Computed values

## Bi₂O₆Pb (space group P3̄1m), at 7.5 GPa
GGA-PBEsol results
volume: 14.6 Å³/atom

## C₄Ti₃V (space group I4/mmm)
HSE results
volume: 9.6 Å³/atom

## AgCdCuSiTe₄ (space group I4̄), +1% biaxial strain in the (110) plane
HSE results
volume: 30.3 Å³/atom

## AsGa (space group P6₃/mmc)
M06-SX results
volume: 18.7 Å³/atom
experimental value: AsGa (F-43m): volume = 22.59 Å³/atom (diffraction)

## AmCuOTe (space group P4/nmm)
r²SCAN results
volume: 19.7 Å³/atom

## Cu₂O₁₅V₆ (space group P1̄)
r²SCAN+U results
volume: 11.6 Å³/atom

## AuTeI (space group P21/c)
r²SCAN+D4 results
volume: 33.5 Å³/atom
experimental value: volume = 32.36 Å³/atom (diffraction)

## Ni6SiGe (space group P4/mmm), P4/mmm order with 67% unlike pairs
PET-OMAD-S (machine-learned potential) results
volume: 10.6 Å³/atom

## AlAu₁₀Ca₂Ga (space group P4̄m2)
SevenNet-0 (machine-learned potential) results
volume: 19.7 Å³/atom

## CuZn2GaTe4 (space group I-42m), +0.8% biaxial strain in the (100) plane
Hartree-Fock results
volume: 32.0 Å³/atom

## PdPt4Ni3 (space group I4/mmm), +1% biaxial strain in the (110) plane
r²SCAN results
remark: doubtful
volume: 13.8 Å³/atom

## As₄FeOY₄ (space group P2₁/m)
r²SCAN+rVV10 results
volume: 21.8 Å³/atom

## FeNi₃ (space group I4/mmm)
HSE results
volume: 11.2 Å³/atom
experimental value: FeNi3 (Pm-3m): volume = 11.14 Å³/atom (diffraction)

## Ag₃Cu₄Pt (space group Pmm2), +1.5% biaxial strain in the (100) plane
GGA-PBEsol results
volume: 14.0 Å³/atom

## NaVCl3 (space group P63/mmc)
r²SCAN results
remark: not the ground state
volume: 24.4 Å³/atom

## AlCrO₂Zr₆ (space group Amm2), at 8 GPa
PET-MAD-S 1.6 (machine-learned potential) results
volume: 15.9 Å³/atom